1. hexagonal GeS (germanium monosulfide) [P63mc, No. 186]: HSE06 theoretical energy gap 0.94 eV; vs experiment: GeS (Pnma): band gap 1.6 eV
2. InPO4 [I41/amd]: HSE12s theoretical energy gap 5.53 eV; vs experiment: InPO4 (orthorhombic, Cmcm): band gap 4.5 eV
3. rhombohedral CoZn2F6 [R3, No. 146]: HSE06 theoretical energy gap 4.47 eV
4. tetragonal CuRhCa2N [P4/mmm, No. 123]: LDA theoretical energy gap 0.00 eV
5. tetragonal Tc2ThSi2 [I4/mmm, No. 139]: r2SCAN theoretical energy gap 0.00 eV
6. Ba5Zn2(BO3)4F2 [C2/c]: HSE06 theoretical energy gap 5.49 eV
7. monoclinic AlBeSiP3 [Cc, No. 9]: r2SCAN theoretical energy gap 1.78 eV
8. Mo2CdC [R3m]: GAM theoretical energy gap 0.00 eV
9. orthorhombic ZnHg2MgTe4 [Pmm2, No. 25]: r²SCAN0 theoretical energy gap 2.04 eV
10. GaAl2BN4 [I-42m], at 3 GPa: HSE06 theoretical energy gap 4.38 eV
11. skutterudite Fe4CeP12: r2SCAN theoretical energy gap 0.55 eV; vs experiment: band gap 0.13 eV (filled skutterudite, single crystal, fit to activated behaviour)
12. ZnSc2HfO6 [R-3]: DD-PBE0+SOC theoretical energy gap 6.72 eV
13. TaNbPt2Pd8 [C2/m]: mBEEF theoretical energy gap 0.00 eV
14. Li5CuO4 [C2/m], -0.5% biaxial strain in the (100) plane: mBJ theoretical energy gap 2.38 eV
15. GdScRuB6 [Pbam]: HSE06 theoretical energy gap 0.00 eV
16. Ag8Cd4HfSi3Te8Se8 [C2]: G0W0 with spin-orbit coupling theoretical energy gap 1.46 eV
17. orthorhombic NpULiSe4 [Imma, No. 74]: HSE06 theoretical energy gap 1.29 eV
18. Bi2Te3-type indium(III) telluride, applied [1-100]–[11-20] shear of +6.75%: r²SCAN+D4 theoretical energy gap 0.00 eV; vs experiment: unstrained In2Te3 (α, F-43m): band gap 1.1 eV (298 K)
19. Ag3GaSnO5 [P-1]: r²SCAN+rVV10 theoretical energy gap 0.61 eV
20. LaZnCl5 [C2/c]: r²SCAN+rVV10 theoretical energy gap 4.84 eV
21. tetragonal Mg2SSe (110) [I-42d, No. 122], film 10.2 angstroms in thickness: HISS theoretical energy gap 4.32 eV
22. monoclinic ThCaI6 [C2/m, No. 12], 2D slab, number of layers: 2: HSE06+D3(BJ) theoretical energy gap 3.61 eV
23. Bi2Sn2Te5 [P-3m1]: HSE06 theoretical energy gap 0.70 eV
24. tetragonal TiCaSrO4 [I4mm, No. 107]: r2SCAN theoretical energy gap 2.39 eV
25. monoclinic NaLuSe2O8 [C2/m, No. 12]: HSE06 theoretical energy gap 5.66 eV
26. cubic Cu3PbLi4F12 [Im-3, No. 204]: HSE06 theoretical energy gap 4.91 eV
27. triclinic MnAgLi2Br6 [P1, No. 1]: HSE06 theoretical energy gap 0.00 eV
28. monoclinic HfSrGe2O7 [C2, No. 5]: HSE06 theoretical energy gap 5.69 eV
29. tetragonal Au2HgF8 [P4/mcc, No. 124]: HSE06 theoretical energy gap 3.63 eV
30. Cu2MnGaSe4 [I-42m]: HSE06 theoretical energy gap 0.00 eV
31. AlAs (aluminum arsenide), +1.5% (001) biaxial strain: GLLB-SC theoretical energy gap 2.30 eV; vs experiment: unstrained AlAs (F-43m): band gap 2.16 eV (approximate)
32. rhombohedral MoO3 (molybdenum trioxide) [R-3, No. 148]: HSE06 theoretical energy gap 3.37 eV; vs experiment: MoO3 (Pnma): band gap 2.9 eV (crystalline)